Calculated properties

compound & space group & case & theory & remark & result & lab value \\
\hline
cadmoselite (cadmium selenide) & - & - & LDA & - & calculated minimum direct band gap 0.463 eV & band gap = 1.7 eV (bulk) \\
rock-salt YBi & Fm-3m & (001) surface, 18.7 Å film & PET-OMat-S (machine-learned potential) & - & surface energy σ 0.47 J/m2 & - \\
AuAgCl$_{2}$ & Pccm, orthorhombic & - & vdW-DF-cx & - & formation enthalpy -0.36 eV per atom & - \\
rocksalt scandium antimonide & - & +1% biaxial strain parallel to (110) & PBE & - & min. optical phonon freq. at Γ (imag. as negative) 191.4 1/cm & - \\
Ba2CrOsO6 & Fm-3m & - & r2SCAN+U & - & density 8.00 g/cm3 & - \\
AgPN$_{2}$ & I$\bar{4}$2d, tetragonal & - & PBEsol & - & elastic Debye temperature θ$_{D}$ 544.1 K & - \\
ZnBe4S5 & C2 & - & phonons at Γ and the response to a field (r2SCAN) & - & static dielectric constant used in AMSET 7.5; effective polar optical phonon energy 63 meV & - \\
SnAuMgLi & F$\bar{4}$3m, cubic & - & r2SCAN & - & density 7.92 g/cm3; ΔE vs. competing phases 71 meV/atom; atomization energy per atom 2.91 eV per atom; electronic density of states at the Fermi level N(E$_{F}$) 0.13 per eV per atom & - \\
Al$_{3}$PAs$_{2}$ & P3m1, trigonal & (11$\bar{2}$0) slab, film thickness 9.9 Å & HSEsol & - & calculated minimum direct band gap 1.726 eV & - \\
Mo$_{2}$YCsO$_{8}$ & P$\bar{3}$m1, trigonal & - & r2SCAN & - & average volume per atom 21.3 Å³/atom & - \\
Cl6 O1 Te1 W1 & C2, No. 5 & - & r2SCAN+rVV10 & - & calculated VBM–CBM gap 0.47 eV & - \\
ScAuGe & P63mc & - & SevenNet-l3i5 (machine-learned potential) & - & average volume per atom 19.1 Å³/atom & volume = 18.34 Å³/atom (diffraction) \\
InIr$_{2}$Sc & Fm$\bar{3}$m, cubic & - & PBEsol & - & formation enthalpy -0.62 eV per atom & - \\
Ti$_{3}$Na$_{2}$S$_{6}$ & R$\bar{3}$, rhombohedral & - & r2SCAN+rVV10 & the magnetic order is undecided & maximum on-site magnetic moment 0.52 μB; volume magnetization μ$_{0M}$ 0.11 T; absolute DOS spin polarization at E$_{F}$ 85 %; lowest energy among non-FM spin configurations, referenced to FM 0.0 meV per magnetic atom & - \\
RhAgRb$_{2}$Cl$_{6}$ & Fm$\bar{3}$m, cubic & - & r2SCAN+rVV10 & - & formation enthalpy -1.47 eV per atom & - \\
InCuAg & F$\bar{4}$3m, cubic & - & r2SCAN & - & min. optical phonon freq. at Γ (imag. as negative) 113.0 1/cm; EPC constant λ 0.391; 300 K electron mean free path 15.50 nm & - \\
ZrHfN$_{2}$ & P$\bar{3}$m1, trigonal & neutral vacant N site (VN) (next to 6 Zr), 36-atom supercell, elemental reference states & PBEsol & doubtful & formation energy 3.44 eV & - \\
Pb$_{2}$Cl$_{3}$F & P4$_{2}$/mcm, tetragonal & - & HSE06 & - & calculated direct gap E$_{g}$^dir 4.17 eV; density 5.75 g/cm3; ΔE vs. competing phases 96 meV/atom & - \\
Ru$_{3}$VH$_{3}$ & P3m1, trigonal & - & r2SCAN & - & formation enthalpy -0.07 eV per atom & - \\
Mo$_{2}$WSe$_{4}$S$_{2}$ & P3m1, trigonal & - & r2SCAN+D4 & - & formation enthalpy -0.78 eV per atom & - \\
LuAuTe2 & P-421m & - & r2SCAN+rVV10 & - & formation enthalpy -0.93 eV per atom & - \\
MgPd6CuB & F-43m & - & a learned potential, Reuss's bound at 300 K, on a structure that the potential relaxed and DFT didn't & - & Reuss-averaged bulk modulus B$_{R}$ at 300 K (ML potential) 158.5 GPa & - \\
CuLiF$_{2}$ & R$\bar{3}$m, rhombohedral & - & HSE06 & - & calculated direct gap E$_{g}$^dir 4.66 eV & - \\
Na$_{4}$H$_{3}$F & P4/mmm, tetragonal & (110) slab, film thickness 7.2 Å & PBE & - & E$_{vac}$ − E$_{CBM}$ 0.81 eV & - \\